Computed values

We ran r2SCAN+rVV10 on triclinic MgMnW2O8 (magnesium manganese tungsten oxide) [P-1] (2 + 2 superlattice) (remark: not the ground state) and found that its maximum spin magnetic moment on a single atom is 4.233 μB. We ran HSE06 on triclinic Ba2LaRuO6 (barium lanthanum ruthenium oxide) [P-1] (at 8 GPa) (remark: not the ground state) and found that its maximum spin magnetic moment on a single atom is 1.849 μB. When Ba2LaRuO6 (P-1) at ambient pressure is measured, the ordered moment is 1.96 μB (powder, for Ru, neutron diffraction). When a (11$\bar{2}$0)-oriented surface of trigonal HfNb$_{2}$VN$_{4}$ [P3m1, trigonal] (film thickness 7.4 Å) is calculated with r2SCAN (remark: doubtful: differences from other cells or methods may come from unequal k-meshes, smearings or other settings), the maximum spin magnetic moment on a single atom is 1.456 μB. When a (110)-oriented surface of orthorhombic Cs$_{2}$Rh$_{2}$NiS$_{4}$ [Fmmm, orthorhombic] (film thickness 10.1 Å) is calculated with LDA, the maximum spin magnetic moment on a single atom is 0.004 μB. When tetragonal Ba$_{2}$VO$_{4}$ [I4/mmm, tetragonal] is calculated with MS0, the maximum spin magnetic moment on a single atom is 0.979 μB. We ran LDA+U on triclinic MnGa$_{2}$S$_{2}$Se$_{2}$ [P1, triclinic] and found that its maximum spin magnetic moment on a single atom is 4.498 μB. When orthorhombic KSr$_{2}$RuO$_{5}$ [Immm, orthorhombic] is calculated with r2SCAN (remark: not the ground state), the maximum spin magnetic moment on a single atom is 1.731 μB. We ran Hartree-Fock on monoclinic Li$_{2}$CrBr$_{4}$ [C2/m, monoclinic] (under biaxial strain of +1.6% in the (010) plane) and found that its maximum spin magnetic moment on a single atom is 3.811 μB. We ran r2SCAN on KCr5S8 [C2/m] (remark: not the ground state) and found that its maximum spin magnetic moment on a single atom is 2.910 μB. We ran HSE06 on γ-MnS (under an applied pressure of 2 GPa) (remark: not the ground state) and found that its maximum spin magnetic moment on a single atom is 4.500 μB. Measurements on MnS (wurtzite, P63mc) at ambient pressure find an ordered moment of 5 μB (for Mn). When cubic La6GdSe8 [Fm-3m, #225] is calculated with PBEsol, the maximum spin magnetic moment on a single atom is 6.867 μB, the Poisson's ratio (Hill) is 0.276, the polycrystalline longitudinal elastic wave velocity v$_{l}$ is 4.210 km/s, the polycrystalline shear wave velocity is 2.341 km/s and the θ$_{D}$ from elastic constants is 253.5 K. We ran MGGAC on tetragonal Cs$_{2}$MoOCl$_{5}$ [I4mm, tetragonal] and found that its maximum spin magnetic moment on a single atom is 0.886 μB. We ran r2SCAN+D3(BJ) on a H$_{\mathrm{i}}^{0}$ center in rhombohedral CsHSe [R3m, rhombohedral] (36-atom supercell) (remark: doubtful: differences from other cells or methods may come from unequal k-meshes, smearings or other settings) and found that its maximum spin magnetic moment on a single atom is 0.630 μB. When a (010)-oriented surface of orthorhombic NiV$_{2}$O$_{6}$ [Amm2, orthorhombic] (film thickness 5.3 Å) is calculated with PBEsol+U, the maximum spin magnetic moment on a single atom is 1.664 μB. We ran HSE06+D3(BJ) on orthorhombic AgCoCl$_{3}$ [Cmc2$_{1}$, orthorhombic] and found that its maximum spin magnetic moment on a single atom is 2.646 μB. We ran WC on tetragonal WPt$_{2}$Ni [P4/mmm, tetragonal] (remark: doubtful: the smearing may have much effect on the result) and found that its maximum spin magnetic moment on a single atom is 0.000 μB. When tetragonal EuFCl [P4/nmm, tetragonal] is calculated with PBEsol+SOC, the maximum spin magnetic moment on a single atom is 6.639 μB and the largest orbital moment magnitude on any atom is 0.046 μB. When tetragonal FeCuC$_{5}$N$_{6}$O [I4mm, tetragonal] (under biaxial strain of +1.6% in the (110) plane) is calculated with r2SCAN, the maximum spin magnetic moment on a single atom is 0.708 μB, the strain energy per atom is 2.164 meV atom⁻¹ and the ⟨σ$_{∥}$⟩ (tension positive) is 1.350 GPa. We ran r2SCAN+rVV10 on a (11$\bar{2}$0)-oriented surface of trigonal LiMnIrO$_{6}$ [P312, trigonal] (film thickness 10.0 Å) and found that its maximum spin magnetic moment on a single atom is 2.593 μB. We ran PBEsol on tetragonal MgIr$_{2}$CoC [P4/mmm, tetragonal] (remark: doubtful) and found that its maximum spin magnetic moment on a single atom is 0.279 μB. We ran mTASK on Gd$_{3}$Al$_{5}$O$_{12}$ garnet and found that its maximum spin magnetic moment on a single atom is 6.771 μB. We ran PBEsol on orthorhombic BaCe$_{2}$O$_{4}$ [Cmcm, orthorhombic] and found that its maximum spin magnetic moment on a single atom is 0.766 μB. We ran WC on tetragonal Ba$_{2}$CoSi$_{2}$O$_{7}$ and found that its maximum spin magnetic moment on a single atom is 2.405 μB. When monoclinic RbCrSe$_{2}$ [C2/c, monoclinic] is calculated with HSE06, the maximum spin magnetic moment on a single atom is 2.625 μB.